SrBrCl (space group P4/nmm, tetragonal) (superlattice with 1/1 periodicity) was studied in DFT-r2SCAN, where its density equals 3.606 g/cm^3, its mean nearest-neighbour distance equals 3.101 Å, its length of lattice vector a equals 5.098 Å, its c-axis lattice parameter equals 7.193 Å, its mean interatomic distance between chlorine and its 4 nearest neighbouring atoms equals 3.063 Å and its mean interatomic distance between bromine and its 4 nearest neighbouring atoms equals 3.178 Å. Within r2SCAN+rVV10, the (111) facet of K2C2O4 (space group Pbam, orthorhombic) is found to have a surface energy per unit area of 0.3 J m⁻². Within DFT-r2SCAN, Y4GaSnN (yttrium gallium tin nitride) (space group Cmcm, orthorhombic) is found to have an electric field gradient Vzz at N of 3.63 ×10²¹ V/m², an EFG asymmetry (N) of 0.02, a magnitude of the N quadrupole coupling constant of 1.80 MHz and a highest ν_NQR(N) of 1.35 MHz. SrYbH2Cl2 (space group P4mm, tetragonal) was studied in DFT-r2SCAN, where its computed direct gap Eg,dir with spin-orbit coupling included equals 0.15 eV. Within DFT-r2SCAN, the Mg-Ti-Rh-Sn compound Mg2TiRh4Sn (space group P4/mmm, tetragonal) is found to have an electric field gradient Vzz at Ti of 0.45 ×10²¹ V/m², an EFG asymmetry (Ti) of 0.00, a magnitude of the Ti quadrupole coupling constant of 2.67 MHz, a highest ν_NQR(Ti) of 0.573 MHz, an electric field gradient Vzz at Rh of 2.68 ×10²¹ V/m² and an EFG asymmetry (Rh) of 0.96. BaIr2B2 (barium iridium boride) (space group Fddd, orthorhombic) was studied in DFT-r2SCAN, where its density equals 11.21 g/cm^3, its energy above the convex hull of competing phases equals -34 meV atom⁻¹, its cohesive energy equals 6.34 eV atom⁻¹ and its electronic density of states at the Fermi level N(EF) equals 0.22 per eV per atom. Measurements on CuCl2 (C2/m) find a cohesive energy of 2.85 eV per atom (heats of formation) and a density of 3.44 g/cm³. tolbachite (CuCl2) was studied in r2SCAN+rVV10, where its energy above hull (E_hull) equals 0.0 meV atom⁻¹, its cohesive energy equals 3.06 eV atom⁻¹ and its density equals 3.51 g/cm^3. Within r2SCAN with HSE06 band edges, the point defect Cr_{Y} in YAG (Y3Al5O12) (remark: further charges may be stable) is found to have a number of unpaired electrons per defect of charge +2 of 1, a number of unpaired electrons per defect of charge +1 of 2, a number of unpaired electrons per defect of charge 0 of 3 and a number of unpaired electrons per defect of charge -1 of 4. The (110) surface of MgGa2V3O8 (space group C2/m) (ending in V over Ga, from the bulk band edges) was studied in DFT-r2SCAN, where its surface ionisation energy equals 4.3 eV. Within DFT-r2SCAN, the Pt-Ni compound Pt7Ni2 (space group P-31m, trigonal) (remark: without LO-TO splitting) is found to have a highest-frequency Γ mode without LO–TO splitting of 202 1/cm. N on S's site in AgCuIn2S4 (space group I-42m) was studied in r2SCAN with HSE06 band edges (remark: further charges may be stable), where its ZPL energy for electron capture by the 0 charge state equals 0.57 eV, its reorganisation energy λ for electron capture by a centre of charge 0 equals 0.16 eV, its average vibrational quantum for electron capture by a centre of charge 0 equals 31 meV, its lower-bound estimate of the Huang–Rhys parameter S for electron trapping in charge state 0 equals 5.2, its classical barrier for nonradiative electron capture in the 0 charge state equals 0.25 eV and its photoluminescence peak energy for radiative recombination of a conduction-band electron with the defect in charge state 0 equals 0.41 eV. Within DFT-PBEsol, ordered Ta0.5Nb0.5Mo4 (space group Cmmm, orthorhombic) (+1% (001) biaxial strain) is found to have a frequency of the lowest Γ-point optical mode (negative values denote imaginary frequencies) of 109.2 1/cm. Mg2GaSbN4 (space group Pmn21) was studied in DFT-r2SCAN, where its electron density-of-states effective mass equals 0.20 m_0, its effective density of states in the conduction band at 300 K equals 2.2e+18 cm^-3, its energy difference between the first and second conduction bands equals 1.83 eV, its hole effective mass equals 1.7 m_0, its density of states effective mass of holes equals 3.6 m_0 and its valence band effective density of states Nv at 300 K equals 1.7e+20 cm^-3. Within r2SCAN+rVV10, the (11-20) facet of Cr2RhN (chromium rhodium nitride) (space group R3m, rhombohedral) (6.7 Å thin film) is found to have an average DOS within approximately ±0.2 eV of the Fermi level of 0.792 states/eV per atom, a DOS spin polarization near EF of 42.01 % and a largest atomic spin magnetic moment of 2.962 Bohr magnetons. the Cr-Ni compound CrNi5 (space group Cmmm, orthorhombic) (at the lattice parameters of WNi5) was studied in DFT-PBEsol, where its average DOS within approximately ±0.2 eV of the Fermi level equals 1.642 states/eV per atom, its DOS spin polarization near EF equals 27.81 % and its largest atomic spin magnetic moment equals 1.528 Bohr magnetons. Within DFT-r2SCAN, AcCmN2 (space group R-3m) is found to have a net magnetisation of 7 μB per formula unit, a saturation magnetic polarisation Js of 1.11 T and a spin polarisation at the Fermi level of 99 %. Within PBE+D3, orthorhombic BeSiN2 is found to have an E_f of -1.3 eV atom⁻¹. Measurements on Ba2LuRuO6 (Fm-3m) find an ordered moment of 2.43 μB (powder, for Ru, 5 K, elastic neutron scattering). Ba2LuRuO6 (space group Fm-3m) was studied in DFT-r2SCAN, where its maximum sphere-projected spin moment equals 1.56 Bohr magnetons. Within DFT-r2SCAN, GaAl2P3 (gallium aluminum phosphide) (space group Cc, monoclinic) is found to have a mean atomic volume of 20 Å3/atom. Within HSE06+D3(BJ), CdF2 (cadmium fluoride) (space group P3m1, trigonal) is found to have a frequency of the lowest Γ-point optical mode (negative values denote imaginary frequencies) of 38.31 1/cm. Within r2SCAN+DMFT at 600 K with a fixed double counting, SrVO3 (space group P63/mmc) (double counting: fixed, bands: r2scan, kelvin: 600) is found to have a spectral weight on magnetic ions normalised to the total at the poorer edge of the DMFT energy gap, assigned 0 if there is no gap or a broad band sets it of 0.00 %. Mg3BN3 (space group P4/mmm) (-1.5% biaxial strain in the (001) plane) was studied in DFT-HSE06, where its computed direct gap Eg,dir equals 1.743 eV, its E_strained − E_unstrained equals 4.582 meV atom⁻¹ and its ⟨σ∥⟩ (tension positive) equals -4.743 GPa. The (001) facet of Cs6TlGaSb4 (cesium thallium gallium antimonide) (space group P2_1/m, monoclinic) was studied in DFT-r2SCAN, where its surface energy per unit area equals 0.1 J m⁻². Within r2SCAN+SOC, the Ir-Zn-Ga compound Ir2ZnGa (space group Cmmm, orthorhombic) is found to have an average DOS within approximately ±0.4 eV of the Fermi level of 0.282 states/eV per atom.